Simulation summary

Formula & Symmetry & Case & Functional & Remark & Result & lab value \\
\hline
Zn$_{14}$As$_{2}$S$_{17}$ & Cm, monoclinic & - & r²SCAN+rVV10 & - & E$_{f}$ -0.82 eV atom⁻¹ & - \\
ordered Cd$_{0.5}$Hg$_{0.5}$Te & P$\bar{4}$m2, tetragonal & - & PBEsol & doubtful & isotropically averaged linear thermal expansion coefficient (TEC) at room temperature 5.484 ppm/°C & - \\
CdK$_{4}$As$_{2}$ & R$\bar{3}$m, rhombohedral & - & r²SCAN+rVV10 & - & mean atomic volume 37.6 Å³ per atom & volume = 38.42 Å³/atom (diffraction) \\
HgNaF$_{2}$ & R$\bar{3}$m, rhombohedral & - & optB88-vdW & - & mean atomic volume 16.7 Å³ per atom & - \\
In$_{2}$TlBr$_{3}$ & Cmcm, orthorhombic & - & a fit to the RPA's screening (on r²SCAN's bands) & - & screening wavenumber 1.13 Å⁻¹ & - \\
MgCdZnTe3 & P3m1 & (11-20) surface, 6.8 Å film & PBE & - & CBM depth below vacuum 3.60 eV & - \\
Tl$_{3}$BSe$_{3}$ & P2$_{1}$/m, monoclinic & - & PBE & - & magnetization M 0.00 μ_B/atom & - \\
aluminum(III) oxide & R$\bar{3}$, rhombohedral & neutral vacant O site, 40-atom cell & r²SCAN & - & average outward displacement of the defect's nearest neighbors -0.031 Å; displacement d$_{max}$ of the most displaced host atom 0.149 Å & - \\